r2SCAN with spin–orbit coupling predicts that C6H6 (space group Pbca) has a r2SCAN gap with SOC of 4.64 eV. In the lab, it shows an optical gap of 4.7 eV (lowest singlet exciton).